Calculated properties

Compound & Space group & Case & Method & Remark & Result & measured \\
\hline
Rb$_{2}$NpI$_{2}$Cl$_{4}$ & C2/m & - & r²SCAN+rVV10 & - & absolute value of the spin moment μ$_{S}$ at the Np site (SOC included) 2.75 Bohr magnetons & - \\
Ba$_{4}$In$_{2}$N & I4$_{1}$/amd & - & r2SCAN meta-GGA & - & plasma energy ħω_p 1.60 eV; √⟨v_F²⟩ 2.45 ×10⁵ m/s; electrical resistivity times electron MFP 51.4 ×10⁻¹⁶ Ω m²; lowest Drude plasma frequency 0.72 eV; ħω_p (max) 1.89 eV; figure of merit ρλ along the optimal transport axis 37.1 ×10⁻¹⁶ Ω m² & - \\
Rb4RhAsCl12 & P4/mmm & - & r²SCAN+rVV10 & - & product of resistivity and electron mean free path along the least favourable axis 416 ×10⁻¹⁶ Ω m²; spin polarization of the current -38 % & - \\
LaAg3In2 & Cmmm & - & PET-MAD-S 1.6 (machine-learned potential) & - & ΔH$_{f}$ -0.34 eV/atom & - \\
MgHfV$_{2}$O$_{6}$ & P1 & - & r²SCAN+U & - & energy above the ground-state hull 71 meV/atom; mass per unit volume 6.18 g/cc; formation energy with SOC -2.989 eV/atom & - \\
Y$_{4}$Zr$_{3}$O$_{12}$ & P$\bar{1}$ & Zr$_\text{Y}$ defect, Wyck. 2i, x/a = 0.39, y/b = 0.7, z/c = 0.87 & r²SCAN with HSE06 band edges & further charges may be stable & E$_{ZPL}$ (hole capture, initial charge 0) 5.02 eV; relaxation energy for hole capture in charge state 0 0.99 eV; mean energy of the phonons coupled to hole capture by a centre of charge 0 64 meV; lower bound on the electron–phonon coupling strength (Huang–Rhys S) for hole capture at defect charge 0 15.5; classical barrier ΔE$_{b}$ for non-radiative hole capture in the 0 charge state 4.10 eV; vertical emission energy for radiative hole capture by the 0 state 4.03 eV & - \\
InAl$_{4}$N$_{5}$(120) slab & I$\bar{4}$ & - & r2SCAN meta-GGA & - & surface formation energy 2.27 J m-2 & - \\
cinnabar-type HgSe & - & +3% (11$\bar{2}$0) biaxial strain & MACE-MPA-0+D3(BJ) (machine-learned potential) & - & softest optical mode frequency at q = 0 (negative if unstable) 10.75 cm-1 & - \\
YSe$_{3}$O$_{9}$ & Cc & - & r2SCAN meta-GGA & - & energy above the ground-state hull 127 meV/atom; cohesive energy 4.11 eV/atom; mass per unit volume 3.36 g/cc & - \\
Cs$_{2}$Au$_{6}$Br(11$\bar{2}$1) slab & P$\bar{3}$ & - & r²SCAN+rVV10 & - & surface formation energy 0.63 J m-2 & - \\
K$_{2}$SrSnTe$_{4}$ & I$\bar{4}$2m & -0.75% [100] uniaxial strain & SevenNet-0+D3(BJ) (machine-learned potential) & - & E(ε) − E(0) 0.157 meV/atom; uniaxial stress σ (positive in tension) -0.198 GPa & - \\
SrFeAuP & P4/nmm & - & r2SCAN meta-GGA & - & MFA critical temperature T$_{c}$ 622 K; T$_{CW}$ -1070 K; width of the magnon spectrum 360 meV; highest magnon speed 110 km/s & - \\
Cd$_{4}$S$_{3}$Se & Cm & - & r²SCAN+D3(BJ) & - & direction-averaged optical dielectric constant 5.647; directionally averaged long-wavelength refractive index 2.376 & CdSe0.25S0.75 (alloy, P63mc): refractive index 2.32 (film, transmission) \\
Y$_{6}$BiAs$_{4}$ & Cmcm & - & r²SCAN+rVV10 & - & N(E$_{F}$) including spin-orbit coupling 0.34 per eV per atom & - \\
Ti$_{2}$Ru$_{3}$Ni$_{2}$Al$_{3}$ & P4mm & - & PBEsol+DMFT & - & calculated VBM–CBM gap 0.00 eV & - \\
TlYSnBr$_{6}$ & P$\bar{3}$1c & - & r²SCAN+rVV10 shifted to the HSE06 gap & - & long-wavelength index of refraction 2.05; high-frequency dielectric constant 4.18; refractive index at 589 nm 2.14; long-wavelength Δn 0.057; optical birefringence at 589 nm 0.071; ν$_{d}$ 14 & - \\